Computed values

Within r2SCAN+rVV10, triclinic C24H32N6NiO12 (P-1) is found to have a mean electron mass of 13.00 electron masses.

Within r²SCAN, tetragonal Ca2CuAu3Ga4 (P-4m2) is found to have a unscreened plasma energy of free electrons of 5.53 eV, a least unscreened plasma energy over polarisations of 3.83 eV, a lowest plasmon of 11.83 eV, a plasmonic quality −ε1/ε2 at 633 nm of 0.64, a sunlight absorbed by an opaque piece of 28 % and a daylight through a 10 nm film of 29 %.

Pb6CdSTe6 (R3m) (+0.5% biaxial strain in the (0001) plane) was studied in GFN1-xTB (tight binding), where its energy relative to the unstrained cell equals 0.326 meV/atom and its mean in-plane stress, positive in tension equals 0.376 GPa.

Within r2SCAN+rVV10, cubic Cs2TeAt6 (Fm-3m) is found to have an electron density of states mass of 0.44 m_e, an effective density of conduction states at 300 K of 7.4e+18 per cm³, a distance to the next conduction band of 1.62 eV, a hole mass of 0.98 m_e, a hole density of states mass of 3.7 m_e and an effective density of valence states at 300 K of 1.8e+20 per cm³.

Within r²SCAN, the copper–nickel anti-site defect pair in tetragonal NiCu2Zn (P4/mmm) (charge: 0) is found to have an energy to exchange two nearby atoms of 0.17 eV.

Within optB88-vdW, rhombohedral Bi2Se3 (R-3m) is found to have a lattice constant a of 4.195 Å and a lattice constant c of 29.150 Å. Measurements on it find a = 4.142, c = 28.64 Å (rhombohedral quintuple-layer structure, hexagonal cell, powder X-ray diffraction).

Within r2SCAN+U, rhombohedral Sr3CaMnO6 (R-3c) (at 600 kelvin) is found to have a lattice thermal conductivity within one 100 nm grain (a) of 2.3 W/(m K), a lattice thermal conductivity within one 100 nm grain (b) of 2.3 W/(m K) and a lattice thermal conductivity within one 100 nm grain (c) of 3.8 W/(m K).

tetragonal CsKPbBr4 (I4mm) was studied in r2SCAN+rVV10, where its nearest neighbours (Pb–Br) equals 2.92 Å, its nearest neighbours (K–Br) equals 3.22 Å and its nearest neighbours (Cs–Br) equals 3.42 Å.

hexagonal LaTh2Si6 (P6/mmm) was studied in r²SCAN, where its net moment equals 0.0 μB per atom.

An O substitutional on As in orthorhombic CdSiAsP (I212121) was studied in HSE06, where its transition level above valence band (+1/-1) equals 1.16 eV and its transition level below conduction band (+1/-1) equals 0.69 eV.

Within r2SCAN+U, FrPuF6 (R-3) is found to have a sizes of spin moments (with spin-orbit coupling, Pu) of 2.52 μB and a net spin moment (with spin-orbit coupling) of 2.85 μB per formula unit.

rhombohedral TiVO3 (R3c) was studied in r2SCAN+U, where its vibrational free energy (50 K) equals 69 meV/atom, its vibrational free energy (100 K) equals 69 meV/atom, its vibrational free energy (200 K) equals 62 meV/atom, its vibrational free energy (298 K) equals 49 meV/atom, its vibrational free energy (600 K) equals -26 meV/atom and its vibrational free energy (1000 K) equals -182 meV/atom.